r2SCAN+rVV10 run on monoclinic YAgMgTe3 in P2_1/m finished: hole effective mass along the b axis = 0.20 m_0, hole effective mass at 2 degrees from the crystallographic a direction = 1.1 m_0, hole effective mass mh* at 2° from the (001) normal = 2.0 m_0
r2SCAN+rVV10 run on rhombohedral InSnCl3 in R-3 finished: zz component of the In electric-field-gradient tensor in its principal axis system = -4.07 ×10²¹ V/m², EFG asymmetry (In) = 0.00, magnitude of CQ(In) = 75.9 MHz, frequency of the uppermost In NQR line = 12.7 MHz, zz component of the Sn electric-field-gradient tensor in its principal axis system = -14.6 ×10²¹ V/m², EFG asymmetry (Sn) = 0.00
r2SCAN+D3(BJ) run on orthorhombic C14H8ClNO2 in P2_12_12_1 finished: volume per atom = 10.4 Å^3/atom [measured: volume = 10.99 Å³/atom (294 K, diffraction)]
HSE06 + SOC run on In0.625Al0.25Ga0.125P/GaAs on In0.0625Al0.9375As(001) finished: conduction-band offset (GaAs minus In0.625Al0.25Ga0.125P) = -0.268 eV, valence-band offset (In0.625Al0.25Ga0.125P minus GaAs) = -0.614 eV, theoretical band gap Eg of In0.625Al0.25Ga0.125P = 2.086 eV, theoretical band gap Eg of GaAs = 1.205 eV
r2SCAN+rVV10 with HSE06 band edges run on Mg2Cd3TeS4 in I-4m2, F on S's site, site 4f at 0 0.5 0.64 finished: E(−/+) - E_VBM = 1.25 eV, E_CBM - E(−/+) = 0.52 eV
r²SCAN run on cubic Sr2AuAs in Fm-3m finished: ΔEf = -1.12 eV atom⁻¹
r2SCAN+SOC run on rhombohedral CuAgSn in R-3m finished: density of states within about 0.2 eV of the Fermi energy = 0.300 states/eV per atom
HSE06 + SOC run on LaAgF4 in P4/mmm, electrons finished: thermoelectric power at 900 K and a carrier density of 1e+18 cm⁻³ = -563 uV/K, thermoelectric power at 900 K and a carrier density of 1e+19 cm⁻³ = -366 uV/K, thermoelectric power at 900 K and a carrier density of 1e+20 cm⁻³ = -180 uV/K
r2SCAN+rVV10 run on monoclinic MgMnGa4Se8 in C2 finished: E above hull = 0.0 meV/atom, cohesive energy = 3.64 eV atom⁻¹, density = 4.72 g cm⁻³
r2SCAN+rVV10 run on rhombohedral Zr4TiTe8 in R-3m finished: theoretical band gap = 0.00 eV
r²SCAN run on tetragonal Cr2Ga in I4/mmm finished: ΔEf = 0.13 eV atom⁻¹
r²SCAN run on cubic AgCo2Se4 in Fd-3m finished: minimum Co–Se interatomic distance = 2.39 Å, minimum Ag–Se interatomic distance = 2.53 Å
PET-MAD-S 1.6 (machine-learned potential) run on Nb2Ru5Ir in Amm2 finished: ΔEf = -0.31 eV atom⁻¹
GGA-PBEsol run on trigonal SrRhO6I in P312, (11-20) surface, 10.4 Å film finished: surface electron affinity χ = 4.98 eV
r²SCAN run on Sc2Pt2In in Immm finished: density of states at the Fermi level = 0.46 per eV per atom
HSE run on zincblende Si0.5Ge0.5, Sb_Si defect, an ordered alloy finished: total magnetic moment in charge state +1 = 0 μ_B